DFT results

In the lab, Ga3Fe (P42/mnm) shows a formation enthalpy of -99.2 kJ/mol (powder, 298 K, direct synthesis calorimetry).
Task: estimate the vdW-DF-cx result for Ga₃Fe [#136].
Answer: formation energy from the elements -0.25 eV atom⁻¹

Task: estimate the r²SCAN result for the (332) surface of Zr2Ge [I4/mcm].
Answer: surface energy 1.99 J m⁻²

Measurements on Si (Si-III (gamma), cubic, Ia-3) find a density of 2.559 g/cm³ (metastable, after pressure release).
Task: estimate the r²SCAN result for Si [#206] (uniaxial [001] strain of +2.4%).
Answer: D_calc 2.499 g/cm³, mean nearest-neighbour (NN) spacing 2.323 angstrom, shortest Si–neighbor distance in the first coordination shell 2.323 angstrom, longest Si bond length in the first coordination shell 2.423 angstrom and average Poisson strain -0.382 %

Task: estimate the HSE06 result for Sn replacing Al in AlZnMg₆ [#187] (1 in every 6 substituted).
Answer: N(E) within ~0.4 eV of E_F 0.326 states/eV per atom

Task: estimate the r²SCAN result for Zr4NbAu3 [P4/mmm].
Answer: avg. Bader vol. (Zr) 15.5 Å^3, avg. Bader vol. (Nb) 21.9 Å^3 and avg. Bader vol. (Au) 25.4 Å^3

Task: estimate the r2SCAN+rVV10 result for AmI3 [Cmcm].
Answer: electronic density of states N(E_F) with SO coupling 1.25 per eV per atom

Q: What does r²SCAN give for CoMgLa₂Ba [#123]?
A: The absorption cross section per unit volume of a small sphere in water from 400 to 700 nm is 21 μm²/μm³ and the absorption cross section per unit volume of a small sphere in water from 700 to 1350 nm is 5.1 μm²/μm³.

Task: estimate the r²SCAN result for L12 AgPd₃.
Answer: real dielectric function ε_1(633 nm) -11 and dielectric loss factor ε″ at 633 nm wavelength 17

Q: What does HSE12 give for Hf5TaSiC3 [P3m1]?
A: The computed energy gap is 0.00 eV.

Task: estimate the HSE06 result for an O-site vacancy in Hf–Si–N–O glass (18.2 at.% Hf, 18.2 at.% Si, 18.2 at.% N and 45.5 at.% O) (mean value for the sites sampled) (remark: this method missed its lab check in oxides; a learned potential made the glass).
Answer: vertical defect level above E_v, charge state -1 to 0 2.79 eV, vertical (Franck–Condon) -1 → 0 transition level below the CBM 1.64 eV, vertical defect level above E_v, charge state -2 to -1 2.86 eV and vertical (Franck–Condon) -2 → -1 transition level below the CBM 1.56 eV

Q: What does HSE06+SOC give for electrons in Mg3Ta2O8 [C2/c] (remark: The electrons are so heavy that they may hop rather than move in bands, which the calculation assumes)?
A: The thermopower at 300 K for a doping level of 1e+18 cm⁻³ is -756 uV/K, the thermopower at 300 K for a doping level of 1e+19 cm⁻³ is -558 uV/K, the thermopower at 300 K for a doping level of 1e+20 cm⁻³ is -360 uV/K and the thermopower at 300 K for a doping level of 1e+21 cm⁻³ is -163 uV/K.

Task: estimate the r²SCAN result for Ni₄Y₃Ca₃ [#38].
Answer: interband contribution to ε_2 at 0.5 eV 66, interband contribution to ε_2 at 0.75 eV 48, interband contribution to ε_2 at 1 eV 40, interband contribution to ε_2 at 1.25 eV 30, interband contribution to ε_2 at 1.5 eV 25 and interband contribution to ε_2 at 2 eV 16

Q: What does r²SCAN give for SnTaHfC [#164]?
A: The V/N is 16.5 Å³ per atom.

Q: What does r²SCAN give for Zn₃PtCa₃ [#12]?
A: The ħω_p (intraband, unscreened) is 3.54 eV, the smallest principal Drude plasma energy ħω_p is 2.84 eV, the lowest plasmon excitation energy is 11.27 eV, the plasmonic quality factor −ε_1/ε_2 at 633 nm is 0.73, the opaque-surface solar absorptance α_sol is 34 % and the luminous transmittance of a 10 nm thick film is 39 %.

Q: What does r²SCAN give for ScNi4Si2 [P42/mnm]?
A: The rigidity modulus is 71.3 GPa, the Young modulus is 189 GPa, the lateral contraction ratio ν is 0.32, the D_calc is 6.38 g/cm³, the K is 178 GPa and the elastic anisotropy index Aᵁ is 1.0.

Q: What does r2SCAN+rVV10 give for lanthanum silicon strontium oxynitride glass (Si/(La+Si+Sr) = 0.25, Sr/(La+Si+Sr) = 0.09, N/(N+O) = 0.21) (remark: a learned potential made the glass)?
A: The material density is 5.432 g/cm³, the Young modulus is 78.390 GPa, the mean cation coordination number is 5.820, the mean nearest-neighbour bond distance is 2.362 angstrom and the formation energy per atom (E_form) is -3.067 eV atom⁻¹.

Q: What does r²SCAN give for Al₃Hf₃C [#227]?
A: The bulk modulus B_0 is 144 GPa.

Task: estimate the r2SCAN+U result for Ni₂SrTeO₆ [#146].
Answer: electron DOS effective mass 0.38 mₑ, N_c at 300 K 5.8e+18 per cm³, gap to the next-higher conduction band in the same spin channel 0.98 eV, hole effective mass m_h* 5.4 mₑ, m_h* (DOS) 4.7 mₑ and valence band effective density of states N_v at 300 K 2.5e+20 per cm³

Task: estimate the r²SCAN result for AlPt₂Pd₃ [#65].
Answer: ħω_p (intraband, unscreened) 5.17 eV, smallest principal Drude plasma energy ħω_p 4.67 eV, plasmonic quality factor −ε_1/ε_2 at 633 nm 0.60, opaque-surface solar absorptance α_sol 30 %, luminous transmittance of a 10 nm thick film 22 % and width of the hyperbolic frequency range 0.00 eV

Task: estimate the r2SCAN+U+rVV10 result for Fe₂MnRbCl₈ [#12].
Answer: magnetization 0.14 T and spin polarization P at the Fermi energy -100 %

Q: What does r2SCAN+rVV10 give for C₂₀H₁₄Cl₂N₂ [#2]?
A: The convex hull distance ΔE_hull is 263 meV atom⁻¹, the cohesive energy E_c is 5.25 eV atom⁻¹ and the D_calc is 1.47 g/cm³.

Task: estimate the r²SCAN result for the (0001) surface of ScIn3O6 [R3].
Answer: surface energy 1.39 J m⁻²

Task: estimate the r²SCAN result for AlScMgO₄ [#160].
Answer: Sc quadrupolar coupling magnitude 21.6 MHz, max. NQR freq. (Sc) 4.64 MHz, electric field gradient V_zz at Al -2.78 ×10²¹ V/m², Al-site field-gradient asymmetry parameter 0.00, Al quadrupolar coupling magnitude 9.86 MHz and max. NQR freq. (Al) 2.96 MHz

Q: What does r²SCAN give for Pt₂Ta₅Zr [#115]?
A: The formation energy from the elements is -0.48 eV atom⁻¹.

Task: estimate the r²SCAN result for Np₂O₉P₂ [#64].
Answer: convex hull distance ΔE_hull 0.0 meV atom⁻¹, cohesive energy E_c 6.19 eV atom⁻¹, D_calc 5.60 g/cm³ and formation enthalpy with spin-orbit coupling -3.029 eV atom⁻¹

Q: What does MVS give for cubic pyrochlore Ta₂Ca₂O₇ (+1% strain along the [110] axis, no transverse cell relaxation)?
A: The conduction-band effective mass is 0.73 mₑ.

Q: What does GGA-PBEsol give for the (100) surface of Ag2AlBSe4 [I-4] (14.4 Å film)?
A: The computed energy gap is 0.76 eV.

Q: What does HSEsol give for Li₃Zn [#221] (fixed ZnAg₃ cell) (remark: without LO-TO splitting)?
A: The maximum zone-center phonon frequency (no LO-TO splitting) is 413 1/cm.

Task: estimate the r2SCAN+rVV10 result for La₆GeAs₃Cl₂ [#12].
Answer: occupation n_5d per La atom 2.0, lanthanum 5d band centre (filled states only, Fermi level at zero) -2.65 eV, occupation n_4f per La atom 0.2, lanthanum 4f band centre (filled states only, Fermi level at zero) -2.02 eV, occupation n_4s per Ge atom 1.3 and germanium 4s band centre (filled states only, Fermi level at zero) -7.80 eV

Q: What does r2SCAN+SOC give for SnHgCu₂Se₃S [#8] (remark: The undoped crystal's own electrons and holes change the coefficient by 10 μV/K or more up to 10¹⁹ per cm³ at 300 K, up to 10²⁰ at 600 K and up to 10²⁰ at 900 K, and the second set's often at heavier doping and lower temperature too. Those values, of which some even have their sign reversed, hang on the gap, and on giving electrons and holes the same relaxation time. r2SCAN can close a real gap. HSE06 gives these bands a gap of 0.40 eV)?
A: The σ/τ (no doping, third principal direction, T = 300 K) is 0.68 ×10¹⁸ per Ω m s, the σ/τ (no doping, third principal direction, T = 600 K) is 2.1 ×10¹⁸ per Ω m s and the σ/τ (no doping, third principal direction, T = 900 K) is 4.5 ×10¹⁸ per Ω m s.

Q: What does HSE06 give for the (010) surface of Cu2AsSe2S [Cmc21] (3.7 Å film) (remark: doubtful)?
A: The N(E) within ~0.2 eV of E_F is 0.357 states/eV per atom.

Q: What does r²SCAN give for MgBiO₃ [#146] (T = 600 K)?
A: The median phonon mean free path for heat conduction is 23 nm, the median heat-carrier speed is 2.6 km s⁻¹ and the κ-weighted median phonon relaxation time is 6.8 ps.